Computed values

Formula	Space group	Functional	Heat capacity at constant pressure at 300 K (r2SCAN) [J/(mol K)]	measured
orthorhombic BaCeO3	No. 62	r2SCAN, quasi-harmonic to first order, at constant pressure, with the electrons' part, if any	112.0	heat capacity 114.8 J/(mol K) (polycrystal, 298.15 K, adiabatic calorimetry)
hexagonal CoTe	No. 194	r2SCAN, quasi-harmonic to first order, at constant pressure, with the electrons' part, if any	50.0	-
tetragonal BaZnSbF	No. 129	r2SCAN+rVV10, quasi-harmonic to first order, at constant pressure, with the electrons' part, if any	97.6	-
tetragonal Nb2Ni	No. 140	r2SCAN, quasi-harmonic to first order, at constant pressure, with the electrons' part, if any	73.2	-
orthorhombic CaB2C14	No. 65	r2SCAN, quasi-harmonic to first order, at constant pressure, with the electrons' part, if any	167	-
rhombohedral CaHf(BO3)2	No. 148	r2SCAN, quasi-harmonic to first order, at constant pressure, with the electrons' part, if any	161	-
rocksalt NaF	No. 225	r2SCAN, quasi-harmonic to first order, at constant pressure, with the electrons' part, if any	46.8	heat capacity 46.85 J/(mol K) (298 K)
rhombohedral LuScO2	No. 166	r2SCAN, quasi-harmonic to first order, at constant pressure, with the electrons' part, if any	84.4	-
orthorhombic HfGe2	No. 63	r2SCAN, quasi-harmonic to first order, at constant pressure, with the electrons' part, if any	72.9	-
hexagonal Hf3Nb2Ga3	No. 193	r2SCAN, quasi-harmonic to first order, at constant pressure, with the electrons' part, if any	193.6	-
trigonal RuIr2	No. 164	r2SCAN, quasi-harmonic to first order, at constant pressure, with the electrons' part, if any	74.1	-
orthorhombic SrYScTe4	No. 62	r2SCAN, quasi-harmonic to first order, at constant pressure, with the electrons' part, if any	172.9	-
orthorhombic GdSI	No. 59	r2SCAN+rVV10, quasi-harmonic to first order, at constant pressure, with the electrons' part, if any	72.6	-
Sc2Ti2O7	C2/m	r2SCAN, quasi-harmonic to first order, at constant pressure, with the electrons' part, if any	205	-
orthorhombic Zr3Mn2Ga6	No. 59	r2SCAN, quasi-harmonic to first order, at constant pressure, with the electrons' part, if any	267	-
calcite-type GaBO3	-	r2SCAN, quasi-harmonic to first order, at constant pressure, with the electrons' part, if any	76.0	-
tetragonal UCoC2	No. 129	r2SCAN, quasi-harmonic to first order, at constant pressure, with the electrons' part, if any	81.2	-
cubic ScMnCo2	No. 225	r2SCAN, quasi-harmonic to first order, at constant pressure, with the electrons' part, if any	96.0	-
orthorhombic Ag2CdGeS4	No. 31	r2SCAN, quasi-harmonic to first order, at constant pressure, with the electrons' part, if any	184.8	-
tetragonal AgIn3As2S2	No. 115	r2SCAN+rVV10, quasi-harmonic to first order, at constant pressure, with the electrons' part, if any	188.0	-
Hf2Co2SnSb	P-4m2	r2SCAN, quasi-harmonic to first order, at constant pressure, with the electrons' part, if any	147.6	-